We ran r2SCAN on forsterite (Mg2SiO4) (Pnma) and found that its S_vib at 50 K is 1.4 J/(mol K), its S_vib at 100 K is 13.3 J/(mol K), its S_vib at 200 K is 53.2 J/(mol K), its S_vib at 298 K is 93.1 J/(mol K), its S_vib at 600 K is 189.7 J/(mol K) and its S_vib at 1000 K is 272.3 J/(mol K). In the lab, it shows a standard entropy of 95.13 J/(mol K) (298.15 K, evaluated table of thermochemical data).
We ran PBEsol+DMFT on Co3 Ir4 Ni3 (No. 123) (1 + 1 superlattice) and found that its γ is 64.54 mJ/(mol K²).
When Hf1 Mg5 Rh6 (No. 65) is calculated with r2SCAN, the energy above the convex hull is 0.0 meV/atom, the cohesive energy is 4.62 eV atom⁻¹, the density of states at the Fermi level is 0.38 per eV per atom, the band value of the electronic specific heat coefficient is 10.8 mJ/(mol K²), the mass density is 8.40 g/cm³ and the ΔE_f with SOC is -0.656 eV atom⁻¹.
When Mg2NiO3 (Immm) is calculated with r²SCAN+U, the S_vib at 50 K is 1.2 J/(mol K), the S_vib at 100 K is 11.4 J/(mol K), the S_vib at 200 K is 50.4 J/(mol K), the S_vib at 298 K is 90.0 J/(mol K), the S_vib at 600 K is 180.0 J/(mol K) and the S_vib at 1000 K is 252.6 J/(mol K).
When O10 Pa1 Pu4 (No. 87) is calculated with r²SCAN+U, the energy above the convex hull is 1 meV/atom, the density of states at the Fermi level is 0.46 per eV per atom, the band value of the electronic specific heat coefficient is 16.2 mJ/(mol K²), the mass density is 11.37 g/cm³ and the density of states at the Fermi level with spin-orbit coupling is 0.49 per eV per atom.
When As2 Ba1 Cu2 Sr1 (No. 164) is calculated with r2SCAN, the energy above the convex hull is 1 meV/atom, the cohesive energy is 3.82 eV atom⁻¹, the density of states at the Fermi level is 0.06 per eV per atom, the band value of the electronic specific heat coefficient is 0.84 mJ/(mol K²) and the mass density is 5.87 g/cm³.
When Al1 Ge5 Zr3 (No. 38) is calculated with r2SCAN, the energy above the convex hull is 0.0 meV/atom, the cohesive energy is 5.09 eV atom⁻¹, the density of states at the Fermi level is 0.24 per eV per atom, the band value of the electronic specific heat coefficient is 5.13 mJ/(mol K²) and the mass density is 6.74 g/cm³.
When Pt (platinum) (No. 225) is calculated with r²SCAN, harmonic, at constant volume, the isochoric heat capacity at 298 K from r2SCAN harmonic lattice dynamics is 24.2 J/(mol K). Experimentally, Pt (Fm-3m) has a heat capacity of 25.9 J/(mol K) (fcc, 298 K).
When TiO2 (titania) (No. 60) is calculated with r²SCAN, harmonic, at constant volume, the isochoric heat capacity at 298 K from r2SCAN harmonic lattice dynamics is 55.8 J/(mol K). Measurements on TiO2 (rutile, P42/mnm) find a heat capacity of 55 J/(mol K) (298 K).
When As2Se3 (C2/m) is calculated with r²SCAN+rVV10, the S_vib at 50 K is 30.0 J/(mol K), the S_vib at 100 K is 79.5 J/(mol K), the S_vib at 200 K is 151.5 J/(mol K), the S_vib at 298 K is 198.5 J/(mol K), the S_vib at 600 K is 283.5 J/(mol K) and the S_vib at 1000 K is 347.0 J/(mol K). Measurements on As2Se3 (phase not stated) find a standard entropy of 46.5 cal/(mol K) (298 K).
When Cu3 Pd1 Pt12 (No. 123) is calculated with r2SCAN, the energy above the convex hull is 0.0 meV/atom, the cohesive energy is 5.36 eV atom⁻¹, the density of states at the Fermi level is 0.83 per eV per atom, the band value of the electronic specific heat coefficient is 31.4 mJ/(mol K²), the mass density is 18.75 g/cm³ and the ΔE_f with SOC is -0.103 eV atom⁻¹.
We ran r2SCAN on CaPd6Bi6 (Immm) and found that its energy above the convex hull is 118 meV/atom, its cohesive energy is 3.41 eV atom⁻¹, its density of states at the Fermi level is 0.53 per eV per atom, its band value of the electronic specific heat coefficient is 16.2 mJ/(mol K²), its mass density is 11.23 g/cm³ and its ΔE_f with SOC is -0.253 eV atom⁻¹.
When Cu1 Nb1 O3 (No. 161) is calculated with first-order quasi-harmonic phonons in HSE06 (with r²SCAN's k-mesh correction), the average linear thermal expansion coefficient at 300 K (HSE06) is 2.6 ×10⁻⁶ K⁻¹, the linear expansion coefficient α averaged over 300–1000 K with the HSE06 hybrid functional is 3.2 ×10⁻⁶ K⁻¹, the HSE06-calculated mean Grüneisen constant at 300 K is 0.41, the HSE06 thermal pressure coefficient at 300 K is 1.23 MPa/K, the HSE06 bulk modulus (Reuss average) at 300 K is 157.9 GPa and the C_p(300 K) from HSE06 is 100.5 J/(mol K).
When Fe1 Mn1 Pt3 (No. 15) is calculated with r2SCAN, the energy above the convex hull is 54 meV/atom, the cohesive energy is 5.43 eV atom⁻¹, the density of states at the Fermi level is 0.52 per eV per atom, the band value of the electronic specific heat coefficient is 6.10 mJ/(mol K²), the mass density is 15.83 g/cm³ and the ΔE_f with SOC is -0.422 eV atom⁻¹.
We ran a learned potential, harmonic, on a structure that the potential relaxed and DFT didn't on Ba3Ti3O8 (P4/mmm) and found that its MLIP ratio of the top to the bottom of the first phonon gap (1 if gapless) is 1, its ZPE (MLIP) is 56.0 meV/atom and its MLIP vibrational entropy S_vib at 298 K is 304 J/(mol K).
We ran r2SCAN on YScO3 (yttrium scandate) (No. 161) and found that its entropy (298.15 K) is 92.05 J/(mol K).
We ran PBEsol+DMFT on Al4 Mg1 Nb1 (No. 216) and found that its γ is 10.722 mJ/(mol K²).
When Al1 C2 Hf1 Ta2 (No. 194) is calculated with PBEsol+DMFT at 600 K with a fixed double counting, the share of the density of states projected onto magnetic ions at the poorer gap edge in dynamical mean-field theory (0 if there is no gap or a wide band sets it) is 0.00 % and the electronic heat capacity coefficient by DMFT is 3.78 mJ/(mol K²).
We ran r2SCAN on Nb5Pt3 (Cmmm) and found that its energy above the convex hull is 75 meV/atom, its cohesive energy is 6.66 eV atom⁻¹, its density of states at the Fermi level is 0.70 per eV per atom, its band value of the electronic specific heat coefficient is 13.12 mJ/(mol K²), its mass density is 12.97 g/cm³ and its ΔE_f with SOC is -0.504 eV atom⁻¹.
We ran r2SCAN on AuIn2 with bismuth occupying 1 out of 14 indium sites and found that its ΔV/V on formation from the elements is 1.18 %, its heat of formation (ΔH_form) is -0.282 eV/atom and its signed distance to the convex hull of competing phases (negative if stable) is 0.0096 eV/atom.
We ran r2SCAN on Mo1 Sc1 (No. 74) and found that its energy above the convex hull is 67 meV/atom, its cohesive energy is 4.76 eV atom⁻¹, its density of states at the Fermi level is 0.98 per eV per atom, its band value of the electronic specific heat coefficient is 4.64 mJ/(mol K²) and its mass density is 6.10 g/cm³.
We ran PBEsol+DMFT on Bi1 C3 Ti4 (No. 166) and found that its γ is 19.216 mJ/(mol K²).
When Cu1 Se2 Sr1 (No. 63) (-1.2% biaxial strain in the (001) plane) is calculated with PBEsol+DMFT, the γ is 1.152 mJ/(mol K²).
We ran r2SCAN on hcp aluminum (Al) and found that its S_vib at 50 K is 1.1 J/(mol K), its S_vib at 100 K is 6.0 J/(mol K), its S_vib at 200 K is 17.3 J/(mol K), its S_vib at 298 K is 25.8 J/(mol K), its S_vib at 600 K is 42.3 J/(mol K) and its S_vib at 1000 K is 54.9 J/(mol K). Measurements on Al (Fm-3m) find a standard entropy of 6.769 cal/(mol K) (298.1 K, low-temperature calorimetry).
We ran r2SCAN on Ba3Au8Zn3 (C2/m) and found that its energy above the convex hull is 65 meV/atom, its cohesive energy is 3.28 eV atom⁻¹, its density of states at the Fermi level is 0.33 per eV per atom, its band value of the electronic specific heat coefficient is 10.8 mJ/(mol K²), its mass density is 11.12 g/cm³ and its ΔE_f with SOC is -0.567 eV atom⁻¹.
When B2 Ni1 O6 Sn1 (No. 148) is calculated with r²SCAN+U, the S_vib at 50 K is 4 J/(mol K), the S_vib at 100 K is 24 J/(mol K), the S_vib at 200 K is 81 J/(mol K), the S_vib at 298 K is 134 J/(mol K), the S_vib at 600 K is 263 J/(mol K) and the S_vib at 1000 K is 376 J/(mol K).
When Ag5 Au4 Pd1 (No. 123) is calculated with r2SCAN, the energy above the convex hull is 18 meV/atom, the cohesive energy is 3.29 eV atom⁻¹, the density of states at the Fermi level is 0.28 per eV per atom, the band value of the electronic specific heat coefficient is 6.6 mJ/(mol K²), the mass density is 13.94 g/cm³ and the ΔE_f with SOC is -0.079 eV atom⁻¹.
We ran r2SCAN on La1 Pd2 Y3 (No. 26) and found that its energy above the convex hull is 24 meV/atom, its cohesive energy is 4.68 eV atom⁻¹, its density of states at the Fermi level is 0.95 per eV per atom, its band value of the electronic specific heat coefficient is 13.38 mJ/(mol K²) and its mass density is 6.47 g/cm³.
When Gd1 La2 O3 (No. 164) is calculated with r²SCAN, harmonic, at constant volume, the isochoric heat capacity at 298 K from r2SCAN harmonic lattice dynamics is 133.8 J/(mol K).
We ran r²SCAN+rVV10 on Mn1 Pt1 Se4 (No. 12) and found that its energy above the convex hull is 26 meV/atom, its cohesive energy is 3.94 eV atom⁻¹, its density of states at the Fermi level is 0.13 per eV per atom, its band value of the electronic specific heat coefficient is 1.80 mJ/(mol K²), its mass density is 7.37 g/cm³ and its ΔE_f with SOC is -0.533 eV atom⁻¹.
We ran r2SCAN on Ac1 F6 Rb2 (No. 71) and found that its energy above the convex hull is 101 meV/atom, its cohesive energy is 4.41 eV atom⁻¹, its density of states at the Fermi level is 0.92 per eV per atom, its band value of the electronic specific heat coefficient is 19.53 mJ/(mol K²), its mass density is 4.58 g/cm³ and its ΔE_f with SOC is -3.284 eV atom⁻¹.
When CuAl2 is calculated with r2SCAN, the ΔV/V on formation from the elements is -0.159 %, the heat of formation (ΔH_form) is -46.2 kJ/mol, the signed distance to the convex hull of competing phases (negative if stable) is 0.33 kJ/mol, the elastic modulus (E) is 115 GPa, the bulk modulus is 114 GPa and the shear modulus is 43 GPa.